Computed values

| formula | space group | system | theory | volume [Å³ per atom] | experimental value |
|---|---|---|---|---|---|
| rhombohedral ordered ZnS<sub>0.5</sub>Te<sub>0.5</sub> | R3m | - | GGA-PBEsol | 23.5 | - |
| tetragonal ordered AlP<sub>0.5</sub>Sb<sub>0.5</sub> | P-4m2 | +2.4% uniaxial strain along [110] | GGA-PBEsol | 24.8 | - |
| hexagonal LaNi<sub>2</sub> | P6/mmm | - | GGA-PBE | 19.4 | LaNi2 (Fd-3m): volume = 16.56 Å³/atom (diffraction) |
| HfSeS2 | Pm | - | r2SCAN+D4 | 21.7 | - |
| orthorhombic AuORb | Pnma | - | r2SCAN+rVV10 | 25.7 | - |
| orthorhombic Br<sub>3</sub>CsSr | Pnma | - | r²SCAN | 41.1 | - |
| LaPdBi2 | P4/nmm | - | r²SCAN | 27.6 | - |
| NaCl-type SSr | - | +2.4% uniaxial strain along [111] | PET-OMAD-S (machine-learned potential) | 26.9 | unstrained SSr (Fm-3m): volume = 27.26 Å³/atom (diffraction) |
| zinc-blende CdTe | F-43m | +1.5% biaxial strain in the (001) plane | GGA-PBEsol | 34.7 | unstrained CdTe (F-43m): volume = 34.01 Å³/atom (diffraction) |
| orthorhombic Mo<sub>2</sub>Si<sub>6</sub>W | C222 | - | PET-MAD-S 1.6 (machine-learned potential) | 13.3 | - |
| LaRu2P2 | I4/mmm | - | r²SCAN | 17.8 | - |
| PdAl | P213 | - | r²SCAN | 14.4 | - |
| inverse perovskite BaF<sub>3</sub>Li | - | at 6 GPa | PET-OMat-S (machine-learned potential) | 12.3 | - |
| tetragonal CaCu<sub>2</sub>Ga<sub>2</sub> | I4/mmm | - | r²SCAN | 17.6 | - |
| orthorhombic BaZn<sub>5</sub> | Cmcm | - | r²SCAN | 19.6 | - |
| tetragonal CuKNa<sub>2</sub>O<sub>2</sub> | I4mm | - | PET-OMat-S+D3(BJ) (machine-learned potential) | 16.6 | - |
| double perovskite Ba2YBiO6 | Fm-3m | - | HSE | 15.8 | volume = 15.73 Å³/atom (diffraction) |
| MgPd6SnB | F-43m | - | r²SCAN | 14.9 | - |
| CuNiO2 | C2/m | - | r²SCAN | 9.5 | - |
| orthorhombic F<sub>5</sub>KO<sub>8</sub>Ta<sub>4</sub> | C222<sub>1</sub> | - | r²SCAN | 14.7 | - |
| tetragonal AgAl<sub>2</sub>Ti | P4/mmm | - | GGA-PBE | 16.3 | - |
| orthorhombic CoScSn | Pnma | - | r²SCAN | 18.5 | - |
| face-centered cubic Ti | - | - | GFN1-xTB (tight binding) | 18.4 | Ti (P63/mmc): volume = 17.66 Å³/atom (diffraction) |
| RbVWBr6 | P3m1 | - | r²SCAN | 34.0 | - |
| rock-salt BaS | Fm-3m | - | r²SCAN | 33.1 | volume = 32.58 Å³/atom (diffraction) |
| tetragonal CsF<sub>13</sub>Sb<sub>4</sub> | I-4 | - | r²SCAN | 17.4 | CsF13Sb4 (I4/m): volume = 17.51 Å³/atom (diffraction) |
| Ta2O3I4 | I4132 | - | r²SCAN | 34.1 | - |
| Cs2PbF6 | P-3m1 | - | r²SCAN | 19.9 | - |
| calcite (CCaO<sub>3</sub>) | - | - | HSE | 12.4 | volume = 12.20 Å³/atom (diffraction) |
| cubic Hg<sub>2</sub>SrY | Fm-3m | - | r²SCAN | 27.8 | - |
| orthorhombic Ir<sub>2</sub>NiPtSi<sub>4</sub> | Amm2 | - | GGA-PBEsol | 13.1 | - |
| rhombohedral PdRh | R-3m | 1 + 1 superlattice | GGA-PBEsol | 14.0 | - |